DFT (r2SCAN) predicts that dizirconium silicide (Zr2Si) (I4/mcm, tetragonal) has a calculated bandgap energy of 0.00 eV. In the lab, it shows a band gap of 0 eV (tetragonal, metallic, no gap).
DFT-PBEsol gives Sc3Zn (Pm-3m, cubic) a calculated bandgap energy of 0.00 eV.
PBE+rVV10L predicts that 1T-rhodium ditelluride (+2.4% biaxial strain in (0001), no Poisson relaxation) has a calculated bandgap energy of 0.00 eV. In the lab, unstrained RhTe2 (phase not stated) shows a band gap of 0 eV (a metal, no gap).
DFT-PBEsol predicts that vacancy-ordered double perovskite cesium titanium(IV) chloride (+0.8% (001) biaxial strain) has a calculated bandgap energy of 2.22 eV. In the lab, Cs2TiCl6 (Fm-3m) shows an optical gap of 2.54 eV (film, optical absorption onset).
hybrid DFT (HSE06) predicts that magnesium thioindate (MgIn2S4) (P3m1, trigonal) has a calculated bandgap energy of 0.48 eV.
hybrid DFT (HSE06) predicts that BaSn2I6 (R-3m, rhombohedral) has a calculated bandgap energy of 2.35 eV.
DFT (r2SCAN) gives Li4CdB4 (P-3m1, trigonal) a calculated bandgap energy of 0.00 eV.
DD-r2SCANH with spin-orbit coupling gives CsIBr2 (Pnma) a calculated bandgap energy of 3.99 eV.
GW (G0W0@PBE) gives zinc-blende gallium monophosphide (2 GPa) a calculated bandgap energy of 2.13 eV. Experiment gives GaP (zincblende, F-43m) at ambient pressure a band gap of 2.27 eV (300 K).
DFT (r2SCAN) gives Ca6MgHg2 (P-62m, hexagonal) a calculated bandgap energy of 0.00 eV.
r2SCAN+D4 gives beta-BaCu2S2 (+3% (001) biaxial strain) a calculated bandgap energy of 0.42 eV. Experiment gives unstrained BaCu2S2 (phase not stated) a band gap of 2.3 eV.
revPBE gives rock-salt calcium monosulfide (Fm-3m, cubic) a calculated bandgap energy of 2.54 eV. Experiment gives CaS (Fm-3m) a band gap of 4.4 eV (indirect).
hybrid DFT (HSE06) gives KNaSe (P-62m) a calculated bandgap energy of 2.70 eV.
DFT (LDA) predicts that triniobium octachloride (Nb3Cl8) (P-3m1, trigonal) has a calculated bandgap energy of 0.00 eV. As measured, Nb3Cl8 (P-3m1) has an optical gap of 1.12 eV (100 nm, optical absorption peak).
hybrid DFT (HSE06) gives NaNbTe2 (R3m, rhombohedral) a calculated bandgap energy of 0.87 eV.
DFT (r2SCAN) gives SrSiOS2 (Cm, monoclinic) a calculated bandgap energy of 4.29 eV.
DFT (LDA) predicts that yttrium orthoniobate (YNbO4) (P-4m2, tetragonal) has a calculated bandgap energy of 1.48 eV. When YNbO4 (C2/c) is measured, the optical gap is 4.4 eV (at an unstated temperature, from Tauc plots of transmittance, on a single crystal).
DD-RSH-CAM with spin-orbit coupling predicts that Cs2Pb2ClF5 (Imm2, orthorhombic) has a calculated bandgap energy of 5.10 eV.
DFT-PBEsol gives aluminium antimonide (AlSb) (F-43m, cubic) a calculated bandgap energy of 1.14 eV. Measurements on it find a band gap of 1.6 eV (sphalerite, 298 K).
hybrid DFT (HSE06) predicts that KAg(CN)2 (R-3) has a calculated bandgap energy of 4.05 eV.
hybrid DFT (HSE06) predicts that CdZnSb4 (F222) has a calculated bandgap energy of 0.35 eV.
DD-r2SCANH predicts that CoBC4N4 (C2/c, monoclinic) has a calculated bandgap energy of 0.94 eV.
PBEsol0 predicts that dipotassium tetrabromopalladate (K2PdBr4) (P4/mmm, tetragonal) (uniaxial strain ε = +1% along [001]) has a calculated bandgap energy of 3.17 eV. Measurements on unstrained K2PdBr4 (P4/mmm) find an optical gap of 1.82 eV (single crystal, 8 K, optical absorption).
r2SCAN+rVV10 predicts that Zr2Se5S (Pm, monoclinic) has a calculated bandgap energy of 0.71 eV.